First-principles data

Formula	Symmetry	Theory	Remark	Result	lab value
a-B₀.₃₇Si₀.₃₇Al₀.₂₆O₁.₆₈₅	-	r2SCAN+rVV10	a learned potential made the glass	speed of sound (longitudinal) 5.23 km/s; shear wave speed 3.16 km/s	-
a-SiBOxNy (Si:B = 70:30, O:N = 69:31)	-	r2SCAN+rVV10	a learned potential made the glass	speed of sound (longitudinal) 6.70 km/s; shear wave speed 3.88 km/s	-
La₂O₂(SO₄) (lanthanum oxysulphate)	C2/c	MS2	-	longitudinal sound speed c_l 5.47 km/s; shear-wave speed 2.71 km/s; Θ_D 377 K	Debye temperature 360 K (powder, calorimetric, common value for Y, La and Eu compounds, +/-50 K, heat-pulse calorimetry)
rock-salt muriate of potash	Fm3̄m	revTPSS	-	longitudinal sound speed c_l 3.82 km/s; shear-wave speed 2.18 km/s; Θ_D 222 K	longitudinal speed of sound 3.915 km/s (NaCl structure, polycrystal, derived from elastic constants and density, VRH average), transverse speed of sound 2.18 km/s (sylvite, isotropic polycrystalline average), Debye temperature 230 K (low-temperature value)
As₂EuIn₂	P6₃/mmc	DFT (PBE)	-	longitudinal sound speed c_l 3.56 km/s; shear-wave speed 2.05 km/s; Θ_D 222 K	-
BaFe₂Se₃	Pnma	revPBE	-	longitudinal sound speed c_l 2.76 km/s; shear-wave speed 1.48 km/s; Θ_D 159 K	Debye temperature 205 K (orthorhombic, double chains of edge-sharing FeSe4 tetrahedra, single crystal, calorimetric, heat capacity)
CaWO₄ (calcium wolframate)	I4₁/a	revPBE	-	longitudinal sound speed c_l 4.22 km/s; shear-wave speed 2.24 km/s; Θ_D 308 K	longitudinal speed of sound 4.616 km/s (tetragonal, 293 K, Hill average of measured adiabatic single-crystal elastic constants), transverse speed of sound 2.472 km/s (tetragonal, 293 K, Hill average of single-crystal elastic constants), Debye temperature 348.1 K (tetragonal, 295 K, from elastic constants, Hill average of single-crystal elastic constants)
a-Si₀.₆B₀.₂₁Al₀.₁₉O₁.₈	-	r2SCAN+rVV10	a learned potential made the glass; the cells have voids	speed of sound (longitudinal) 5.66 km/s; shear wave speed 3.36 km/s	-